Simulation summary

hexagonal CuF₃ (copper trifluoride) in P6₃22, no. 182, biaxially strained by -3% in the (101̄0) plane, cell otherwise fixed
functional: GGA-PBEsol
remark: without LO-TO splitting
highest zone-center phonon frequency: 560 cm-1

β1-NiZn in P4/mmm
functional: r²SCAN
volume: 11.6 Å³/atom
observed: volume 12.19 Å³/atom (diffraction)

triclinic Si₂Te₂I in P1̄, no. 2
functional: mTASK
hole mass (harmonic mean over directions): 0.611 m_e

hexagonal LaPdSb in P6₃mc, no. 186
functional: r²SCAN
formation energy: -1.27 eV/atom

triclinic C₁₂H₁₂N₂O₆ in P1̄, no. 2
functional: r2SCAN+rVV10
highest phonon frequency: 3239 cm-1
mean phonon frequency: 1099 cm-1
Debye temperature of the mean phonon frequency: 2108 K
widest phonon gap: 797 cm-1
zero point energy: 204.3 meV/atom
isochoric specific heat at 298 K: 1.06 J/(g K)

rhombohedral Ga₂S₃ (gallium sesquisulfide) in R3̄c, no. 167
functional: LDA
volume: 17.6 Å³/atom
observed: Ga2S3 (Cc): volume 21.34 Å³/atom (294 K, diffraction)

trigonal Mo₃Se₂S₄ in P3m1, no. 156
functional: r²SCAN
refractive indices for light polarised (across c): 3.847
refractive indices for light polarised (along c): 2.312

tetragonal ZnBeSe₂ in I4̄2d, no. 122
functional: r²SCAN
mean on site force constant (Zn): 107 N/m
mean on site force constant (Be): 115 N/m
mean on site force constant (Se): 156 N/m

tetragonal Mg₅PdIn₂ in I4/mmm, no. 139
functional: r²SCAN
lattice constant a: 6.207 Å
lattice constant c: 8.356 Å
density: 4.721 g/cm³
mean distance to the nearest neighbour: 3.030 Å
shortest distance from Mg to its first shell of neighbours: 3.030 Å
longest distance from Mg to its first shell of neighbours: 3.103 Å

monoclinic La₃MgC in C2/m, no. 12
functional: r²SCAN
remark: metallic, and in good metals electrons carry most of the heat
bulk over shear modulus: 1.91
longitudinal sound speed: 3.40 km/s
transverse sound speed: 1.89 km/s
mean sound speed: 2.10 km/s
Debye temperature: 205 K
minimum lattice thermal conductivity: 0.43 W/(m K)

tetragonal Sc₃Ni₂Zn in P4/mmm, no. 123
functional: HSE
remark: without LO-TO splitting
highest zone-center phonon frequency: 289 cm-1

monoclinic ZrIBr in P2₁/m, no. 11
functional: r2SCAN+rVV10
mean electron effective mass: 0.81 m_e